First-principles data

CuGa2Te4 (Fmm2, no. 42); DFT-r2SCAN; cell volume per atom 29.4 Å^3/atom
Ba3SeO6 (R-3, no. 148); DFT-HSE06; cell volume per atom 15.7 Å^3/atom
Ti2PdSi2 (P4/mbm, no. 127); BEEF-vdW; cell volume per atom 14.9 Å^3/atom
Fe2PtPd (P4/mmm), +0.8% biaxial strain in the (001) plane; DFT (LDA); cell volume per atom 13.0 Å^3/atom
HfFeCoSi2 (I-4m2, no. 119); DFT-r2SCAN; cell volume per atom 13.2 Å^3/atom
CuTiSbS4 (Imma, no. 74); r²SCAN+rVV10; cell volume per atom 19.7 Å^3/atom
SrSbBiO6 (P312, no. 149); LAK; cell volume per atom 15.5 Å^3/atom
LiSr6CoTa4O18 (P-3, no. 147); r²SCAN+rVV10; cell volume per atom 12.4 Å^3/atom
AuScS2 (C2/c, no. 15); DFT-r2SCAN; cell volume per atom 21.8 Å^3/atom
C12H12N2O6 (P-1, no. 2); r²SCAN+rVV10; cell volume per atom 9.0 Å^3/atom [experiment: volume 9.74 Å³/atom (298 K, diffraction)]
HfPdPtGa (F-43m, no. 216); DFT-r2SCAN; cell volume per atom 16.4 Å^3/atom
V3FeRh2 (Cmmm, no. 65); DFT-r2SCAN; cell volume per atom 13.4 Å^3/atom